Compound; Space group; Method; Result; measured
Cs2Rb2CdP2; R-3m, no. 166; HSE06; "computed minimum direct band gap 1.66 eV; computed electronic band gap E_g with SOC included 1.40 eV"; -
AgBiGe2Se6; C2/c; HSE06; "computed minimum direct band gap 1.49 eV; computed electronic band gap E_g with SOC included 0.94 eV; computed minimum vertical band gap in the presence of SOC 1.26 eV"; -
Rb3PdF6; P2_1/c, no. 14; HSE06; computed minimum direct band gap 3.03 eV; -
C10H10K2O8S2; P2_1/c, no. 14; HSE06; "computed minimum direct band gap 3.63 eV; computed electronic band gap E_g with SOC included 3.63 eV"; -
CuMoO4; P-1; HSE06; computed minimum direct band gap 3.54 eV; -
RbNbV2O8; Pnma, no. 62; HSE06; "computed minimum direct band gap 4.01 eV; computed electronic band gap E_g with SOC included 3.99 eV"; -
InSb2S4Cl; C2/m; HSE06; "computed minimum direct band gap 1.94 eV; computed electronic band gap E_g with SOC included 1.85 eV"; -
Rb5CuO2Te; P4/mmm, no. 123; HSE06; "computed minimum direct band gap 2.22 eV; computed electronic band gap E_g with SOC included 2.16 eV; computed minimum vertical band gap in the presence of SOC 2.19 eV"; -
Ge3Ir2Te3; R-3, no. 148; HSE06; computed minimum direct band gap 0.89 eV; -
Sr3SbP; Pnma, no. 62; r2SCAN+rVV10; "computed minimum direct band gap 1.43 eV; computed electronic band gap E_g with SOC included 1.38 eV"; -
ordered Ga0.25Al0.75N; P-43m, no. 215; r2SCAN; computed minimum direct band gap 4.00 eV; Ga0.25Al0.75N (alloy, wurtzite, P63mc): band gap = 5.25 eV (film, 300 K, deep-UV photoluminescence)
NaBa2Cu3S5; C2/m, no. 12; HSEsol; computed minimum direct band gap 2.09 eV; -